Simulation summary

Calculations on C10H10O6 (#15) with HSE yield a computed smallest direct gap of 3.02 eV and a computed band gap including spin-orbit coupling of 3.02 eV.
With HSE, we obtain for TlEuW2O8 (#15) a computed smallest direct gap of 2.70 eV.
With HSE, we obtain for C7H6Cl2OS (#19) a computed smallest direct gap of 4.48 eV and a computed band gap including spin-orbit coupling of 4.45 eV.
Calculations on KNpVCl6 (#163) with r²SCAN+U+rVV10 yield a computed smallest direct gap of 1.92 eV and a computed band gap including spin-orbit coupling of 1.74 eV.
With r²SCAN+rVV10, we obtain for ordered ScI0.5Br1.5 (#12) a computed smallest direct gap of 0.24 eV and a computed band gap including spin-orbit coupling of 0.20 eV.
With r²SCAN+rVV10, we obtain for Hg2SnBr6 (#2) a computed smallest direct gap of 2.02 eV and a computed band gap including spin-orbit coupling of 1.80 eV.
Calculations on CaSi2B2O8 (P-3) with HSE yield a computed smallest direct gap of 8.17 eV.
With HSE, we obtain for Rb3HCl2 (#164) a computed smallest direct gap of 4.93 eV and a computed band gap including spin-orbit coupling of 4.44 eV.
With HSE, we obtain for Mg2B2O5 (P1) a computed smallest direct gap of 6.91 eV and a computed band gap including spin-orbit coupling of 6.52 eV.
With HSE, we obtain for RbYPo2 (#166) a computed smallest direct gap of 2.34 eV, a computed band gap including spin-orbit coupling of 0.85 eV and a computed lowest direct energy gap with spin–orbit effects of 1.46 eV.
With HSE, we obtain for Ag3IO6 (#12) a computed smallest direct gap of 0.96 eV, a computed band gap including spin-orbit coupling of 0.88 eV and a computed lowest direct energy gap with spin–orbit effects of 0.94 eV.
With HSE, we obtain for ordered Zr0.75Ti0.25O2 (#121) a computed smallest direct gap of 5.20 eV.
Calculations on Mn3TeO6 (#148) with HSE yield a computed smallest direct gap of 2.69 eV, a computed band gap including spin-orbit coupling of 2.70 eV, a density ρ of 5.33 g/cm3 and a decomposition energy (negative if stable) of 17 meV/atom. Experimentally, it has a band gap of 2.6 eV (powder, UV-vis diffuse reflectance) and a density of 5.31 g/cm³ (Mg3TeO6 type, X-ray density).
Calculations on SrAsO3 (#8) with r²SCAN yield a computed smallest direct gap of 4.06 eV.
Calculations on K2In2Te3 (#12) with HSE yield a computed smallest direct gap of 1.63 eV, a computed band gap including spin-orbit coupling of 1.51 eV and a computed lowest direct energy gap with spin–orbit effects of 1.51 eV.
With HSE, we obtain for Li4HfTe4 (#121) a computed smallest direct gap of 3.30 eV and a computed band gap including spin-orbit coupling of 2.69 eV.